At the PET-MAD-S 1.6 (machine-learned potential) level, Y₄AsSb₂Se (P2/m) (remark: without LO-TO splitting) shows a highest zone-center phonon frequency of 178 cm⁻¹.
According to HSE06, WRu4Al3 (I4/mmm) (-0.75% uniaxial strain along [100]) (remark: without LO-TO splitting) has a highest zone-center phonon frequency of 384 cm⁻¹.
According to PET-MAD-S 1.6 (machine-learned potential), LaAu₃Al₂ intermetallic (P6/mmm) (remark: without LO-TO splitting) has a highest zone-center phonon frequency of 324 cm⁻¹.
At the optB88-vdW level, In₂GeS (I4̄2d) (remark: without LO-TO splitting) shows a highest zone-center phonon frequency of 227 cm⁻¹.
According to PBEsol, Zr2C (P-31m) (remark: without LO-TO splitting) has a highest zone-center phonon frequency of 553 cm⁻¹.
At the r2SCAN level, zinc indium selenide (ZnIn₂Se₄) (P4̄2m) (ε_biax = +1% in the (001) plane) (remark: without LO-TO splitting) shows a highest zone-center phonon frequency of 209 cm⁻¹.
According to PET-OMat-S (machine-learned potential), TaAgCu intermetallic (P4/nmm) (remark: without LO-TO splitting) has a highest zone-center phonon frequency of 204 cm⁻¹.
At the PET-MAD-S 1.6 (machine-learned potential) level, ordered InAs₀.₈Sb₀.₂ (R3m) (under uniaxial strain of +1.5% in the [112̄0] direction) (remark: without LO-TO splitting) shows a highest zone-center phonon frequency of 223 cm⁻¹.
According to GFN1-xTB (tight binding), h-BN (+1.5% shear deformation between [0001] and [11̄00]) (remark: doubtful: the differences between the cells may be largely numerical noise or rounding; without LO-TO splitting) has a highest zone-center phonon frequency of 1255 cm⁻¹. Experimentally, unstrained BN (hexagonal, P63/mmc) has a highest zone-centre phonon of 1370 cm⁻¹ (Lorentz oscillator parameters from literature infrared data).
At the PBEsol level, HfSiC₂ (P6₃mc) (under 10 GPa) (remark: without LO-TO splitting) shows a highest zone-center phonon frequency of 887 cm⁻¹.
At the HSE06 level, platinum zinc antimonide (Pt₆ZnSb) (Fm3̄m) (remark: without LO-TO splitting) shows a highest zone-center phonon frequency of 197 cm⁻¹.
According to PET-OMAD-S+D3(BJ) (machine-learned potential), HfTeS₄ (C2/m) (remark: without LO-TO splitting) has a highest zone-center phonon frequency of 324 cm⁻¹.